Computed values

AgBS2 (C2/c); LDA; volume 17.8 Å³/atom
C2GaNb4 (Cmcm); r2SCAN; volume 13.9 Å³/atom
MnNi7 (Fm-3m); r2SCAN; volume 10.8 Å³/atom
CaCd2P2 (P-3m1), -2% (0001) biaxial strain; PBEsol; volume 21.1 Å³/atom; vs experiment: unstrained CaCd2P2 (P-3m1): volume = 22.28 Å³/atom (diffraction)
Pd2Au2Zn3 (C2/m); r2SCAN; volume 15.9 Å³/atom
BaBiRhSb (Cmcm); r²SCAN+rVV10; volume 28.2 Å³/atom
Al3B2 (P3); r2SCAN; volume 12.2 Å³/atom
HfTi5Zn6 (Immm); r2SCAN; volume 15.7 Å³/atom